DFT results

Within r2SCAN+rVV10, KLiNpTe3 (space group P21/m, #11) is found to have a computed minimum direct band gap of 0.82 eV and a computed band-gap energy (incl. SOC) of 0.71 eV.

Cu2CdIn2Se5 (space group Cm, #8) was studied in HSE, where its computed minimum direct band gap equals 0.61 eV, its density equals 5.59 g/cm³ and its energy relative to the most stable decomposition products equals 12 meV per atom.

L21 Fe2HfSi was studied in HSE, where its computed minimum direct band gap equals 2.05 eV, its computed band-gap energy (incl. SOC) equals 1.95 eV and its computed SOC-corrected minimum direct gap equals 1.98 eV.

Within HSE, NiCo2F6 (space group P42/mnm) is found to have a computed minimum direct band gap of 5.13 eV.

Ba6N3H2I (space group P-3m1, #164) was studied in HSE, where its computed minimum direct band gap equals 1.96 eV, its computed band-gap energy (incl. SOC) equals 1.95 eV and its computed SOC-corrected minimum direct gap equals 1.95 eV.

Na2MgNpS4 (space group P2/m, #10) was studied in HSE, where its computed minimum direct band gap equals 2.72 eV.

Experimentally, Cu3SbSe4 (I-42m) has a band gap of 0.31 eV. Within r2SCAN0, Cu3SbSe4 (space group I-42m) is found to have a computed minimum direct band gap of 1.13 eV.

SrTe2O6 (space group P312, #149) was studied in r²SCAN, where its computed minimum direct band gap equals 3.03 eV and its computed band-gap energy (incl. SOC) equals 2.53 eV.

AgNi(CO3)2 (space group C2/c, #15) was studied in r2SCAN+U, where its computed minimum direct band gap equals 0.54 eV.

In the lab, RbH (Fm-3m) shows a band gap of 4.91 eV (powder, optical transmission). NaCl-type RbH was studied in r2SCAN0, where its computed minimum direct band gap equals 4.83 eV.

C11H11Cl4N3OPd (space group P-1, #2) was studied in HSE, where its computed minimum direct band gap equals 2.85 eV and its computed band-gap energy (incl. SOC) equals 2.74 eV.

Within HSE, Na6TiBr8 (space group R-3m, #166) is found to have a computed minimum direct band gap of 2.98 eV.

HgMn(SCN)4 (space group I-4, #82) was studied in HSE, where its computed minimum direct band gap equals 3.66 eV and its computed band-gap energy (incl. SOC) equals 3.46 eV.

BaCdPo2 (space group Pnma) was studied in HSE06+D3, where its computed minimum direct band gap equals 1.08 eV, its computed band-gap energy (incl. SOC) equals 0.37 eV, its density equals 7.71 g/cm³ and its energy relative to the most stable decomposition products equals 20 meV per atom.

C18H30Cl2O2P2PtS2 (space group P-1, #2) was studied in HSE, where its computed minimum direct band gap equals 3.90 eV, its computed band-gap energy (incl. SOC) equals 3.86 eV and its computed SOC-corrected minimum direct gap equals 3.94 eV.

Within HSE, Y2WO6 (space group P212121, #19) is found to have a computed minimum direct band gap of 4.86 eV and a computed band-gap energy (incl. SOC) of 4.76 eV.

Within HISS, ferroelectric Sn2P2S6 (r²SCAN-relaxed geometry) is found to have a computed minimum direct band gap of 3.18 eV.

CsBaPO4 (space group Pnma, #62) was studied in r²SCAN, where its computed minimum direct band gap equals 6.01 eV.

CrTa2O5N (space group Pmn21, #31) was studied in r2SCAN+U, where its computed minimum direct band gap equals 2.21 eV and its computed band-gap energy (incl. SOC) equals 2.10 eV.

SrIn2P2 (space group P63/mmc) was studied in HSE, where its computed minimum direct band gap equals 1.02 eV and its computed band-gap energy (incl. SOC) equals 1.02 eV.

TlBeCrS3 (space group Cmcm, #63) was studied in r²SCAN, where its computed minimum direct band gap equals 1.26 eV and its computed band-gap energy (incl. SOC) equals 1.09 eV.

C15H9I2N (space group P-1, #2) was studied in HSE, where its computed minimum direct band gap equals 3.55 eV, its computed band-gap energy (incl. SOC) equals 3.44 eV and its computed SOC-corrected minimum direct gap equals 3.44 eV.

LaTa7O19 (space group P-6c2, #188) was studied in HSE, where its computed minimum direct band gap equals 4.72 eV and its computed band-gap energy (incl. SOC) equals 4.59 eV.

Within r2SCAN+rVV10, Rb3DyBi2Te6 (space group C2/m) (remark: 4f levels left out) is found to have a computed minimum direct band gap of 2.16 eV.